Calculated properties

compound & symmetry & case & measured & method & result \\
\hline
PdH & Fm-3m & temperature: 300 & volume 8.12 Å³/atom (diffraction) & self-consistent phonons (a learned potential corrected by PBEsol, on DFT's structure as the potential relaxed it when warm) & SCPH static-limit frequency of the lowest superlattice phonon at 300 K with a potential corrected to the PBEsol level 38 cm^-1; static frequency ω of the lowest-lying unit-cell-doubling phonon at T = 300 K by SCPH on a PBEsol-corrected potential 84 cm^-1; static frequency of the lowest zone-center optical phonon at 300 K (SCPH, PBEsol-corrected potential) 432 cm^-1; 300 K anharmonicity metric σ computed by SCPH with a machine-learned force field corrected to PBEsol 0.83; V$_{atom}$ (300 K, SCPH, PBEsol-corrected machine-learned force field) 8.67 Å3/atom; vibrational free energy at 300 K (SCPH, PBEsol-corrected ML potential) 27.4 meV per atom \\
Ti2AlC MAX phase & P63/mmc & temperature: 300 & - & self-consistent phonons (a learned potential corrected by PBEsol, on DFT's structure as the potential relaxed it when warm) & SCPH static-limit frequency of the lowest superlattice phonon at 300 K with a potential corrected to the PBEsol level 61 cm^-1; static frequency ω of the lowest-lying unit-cell-doubling phonon at T = 300 K by SCPH on a PBEsol-corrected potential 61 cm^-1; static frequency of the lowest zone-center optical phonon at 300 K (SCPH, PBEsol-corrected potential) 96 cm^-1; anharmonicity score σ^A with nuclear quantum effects at T = 300 K from SCPH using an ML potential corrected to PBEsol 0.15; V$_{atom}$ (300 K, SCPH, PBEsol-corrected machine-learned force field) 13.75 Å3/atom; vibrational free energy at 300 K (SCPH, PBEsol-corrected ML potential) 42.7 meV per atom \\